DFT results

r²SCAN+rVV10 predicts that LiGaCl4 in I-4 has a computed least direct gap of 5.27 eV.
HSE predicts that Rb2CaTiF6 in #225 has a computed least direct gap of 2.14 eV.
r²SCAN+rVV10 gives CuCd(OH)4 in #4 a computed least direct gap of 1.50 eV.
r²SCAN gives Na2ZnTiO4 in #1 a computed least direct gap of 4.22 eV.
In experiments on CsH (Fm-3m), the band gap is 4.4 eV (at zero pressure). HSE predicts that CsCl-type CsH has a computed least direct gap of 3.66 eV.
HSE06+D3 predicts that SbClF2 in Cm has a computed least direct gap of 5.70 eV, a density of 3.68 g/cm³ and an energy above competing phases of 33 meV/atom.
HSE predicts that Na6PS5I in F-43m has a computed least direct gap of 3.35 eV.
HSE predicts that GaGeTe in R-3m has a computed least direct gap of 0.86 eV.
HSE predicts that LiCN in Pmmn has a computed least direct gap of 6.57 eV.
HSE predicts that Li2AuCl3 in #166 has a computed least direct gap of 4.73 eV.
r²SCAN+rVV10 gives BaAg2Se2 in #141 a computed least direct gap of 2.25 eV.
As measured, CdTe (F-43m) has a band gap of 1.45 eV (bulk) and a density of 5.85 g/cm³ (300 K). HSE06+D3 gives CdTe a computed least direct gap of 1.67 eV, a density of 5.92 g/cm³ and an energy above competing phases of -249 meV/atom.
Experimentally, Nd4O4Se3 (Amm2) has a band gap of 1.87 eV (diffuse reflectance). HSE gives Nd4O4Se3 in Amm2 (remark: 4f levels left out) a computed least direct gap of 2.24 eV.
When LiBaF3 (Pm-3m) is measured, the optical gap is 10.08 eV (single crystal, VUV absorption edge) and the density is 5.237 g/cm³ (single crystal, 293 K, X-ray density). HSE predicts that LiBaF3 in #221 has a computed least direct gap of 8.73 eV, a density of 5.24 g/cm³ and an energy above competing phases of 18 meV/atom.
HSE gives Ba2PtTiO6 in #225 a computed least direct gap of 2.54 eV and a density of 8.03 g/cm³.
Measurements on BaAl2O4 (P63) find an optical gap of 6.5 eV (roughly, at 10 K, by ultraviolet excitation spectroscopy, on a powder) and a density of 3.99 g/cm³. HSE predicts that BaAl2O4 in #182 has a computed least direct gap of 5.76 eV, a density of 4.06 g/cm³ and an energy above competing phases of -28 meV/atom.
HSE predicts that GeTe in Pnma has a computed least direct gap of 0.85 eV.
GGA-PBEsol gives CsTl4BrF4 in P2/m a computed least direct gap of 1.68 eV.
HSE predicts that ThCO4 in #141 has a computed least direct gap of 5.84 eV.
HSE gives Rb2SnBr5Cl in Cm a computed least direct gap of 2.31 eV.
HSE predicts that Rb2Hg(TeO3)2 in R-3m has a computed least direct gap of 3.82 eV.
HSE gives NaF3 in #58 a computed least direct gap of 4.56 eV.
In the lab, LiGaO2 (Pna21) shows an optical gap of 5.6 eV (at an unstated temperature, on a sample made by ion exchange). In the lab, LiGaO2 (orthorhombic, class 2mm, Pna21) shows a density of 4.19 g/cm³. PBE0 predicts that α-LiGaO2 has a computed least direct gap of 6.88 eV, a density of 5.13 g/cm³ and an energy above competing phases of 61 meV/atom.
r²SCAN+rVV10 predicts that NbO2I in Ama2 has a computed least direct gap of 1.36 eV.